HSE06 run on nickel vanadium oxide (NiV2O6) (P42/mnm, #136) finished: computed bandgap = 1.5 eV
r2SCANh run on L12 Cu3Au (Pm-3m) finished: V/N = 13 A^3/atom [experiment: volume 13.08 Å³/atom (diffraction)]
r2SCAN run on CrGe2La6S14 (P1, #1), at 600 K finished: lattice thermal conductivity along the a axis within a single 100 nm grain = 0.73 W/m-K, κ_L along b in a single 100 nm grain = 0.68 W/m-K, grain-interior phonon thermal conductivity parallel to c at 100 nm grain size = 0.68 W/m-K
r2SCAN run on CrNb3S6 (P6322) finished: magnetic moment per atom = 0.3 μB per atom [experiment: saturation moment per atom 0.27 μB (magnetometry)]
r2SCAN run on Rh-Pd-Bi compound RhPd2Bi (P4/mmm, #123) finished: electric field gradient V_zz at Bi = 16.1 ×10²¹ V/m², (V_xx − V_yy)/V_zz at the Bi site = 0.00, absolute value of the nuclear quadrupole coupling constant of bismuth = 165 MHz, highest zero-field quadrupole resonance frequency of the Bi nuclei = 27.4 MHz
PBEsol run on W-Co compound WCo7 (Fm-3m, #225) finished: formation energy from the elements = 0.0 eV atom⁻¹
r2SCAN run on Ca2Cu2Ag (P4/mbm) finished: modulus of elasticity in shear = 17.5 GPa, Young's modulus (Y) = 47.0 GPa, Poisson coefficient = 0.34, density = 4.89 g cm⁻³, hydrostatic bulk modulus = 49.1 GPa, universal elastic anisotropy index = 1.4
r2SCAN with HSE06 band edges run on Ag3AsS4 (I-42m), S vacancy, in the growth that favours it most (remark: further charges may be stable) finished: E_form at the VBM (q = 0) = 0.63 eV
r2SCAN run on Ti-Pt-Ag compound Ti8PtAg3 (P4/mmm, #123) finished: density of states at the Fermi level with spin-orbit coupling = 0.52 per eV per atom
r2SCAN+rVV10 run on lanthanum gadolinium antimonide (La2GdSb3) (P-3m1, #164) finished: magnetic moment per atom = 1.2 μB per atom
HISS run on Na2BaSrBi2 (P-4m2) finished: elastic Debye temperature θ_D = 148.8 K
rSCAN run on TaNbMo2As8 (Pm) finished: DOS within ~0.4 eV of E_F = 0.332 states/eV per atom
r2SCAN run on Sc-Cu-Zn compound Sc3CuZn (Cmcm, #63) finished: modulus of elasticity in shear = 41.7 GPa, Young's modulus (Y) = 106 GPa, Poisson coefficient = 0.27, density = 4.56 g cm⁻³, hydrostatic bulk modulus = 77.4 GPa
r2SCAN run on CuMgO2 (I41/amd) finished: single-crystal elastic constant C11 = 399 GPa, single-crystal elastic constant C12 = 111 GPa, single-crystal elastic constant C13 = 88.8 GPa, single-crystal elastic constant C33 = 160 GPa, single-crystal elastic constant C44 = 68.2 GPa, single-crystal elastic constant C66 = 107 GPa
r2SCAN+rVV10 run on strontium calcium silver chloride (SrCaAg2Cl6) (R3, #146) finished: distance between the nearest silver and chlorine atoms = 2.67 Å, distance between the nearest calcium and chlorine atoms = 2.72 Å, distance between the nearest strontium and chlorine atoms = 2.85 Å
r2SCAN run on B6O18RhSr6Y (R-3, #148), neutral boron vacancy defect, B-rich finished: unrelaxed E_form = 10.24 eV, net magnetic moment change Δμ = 1 Bohr magnetons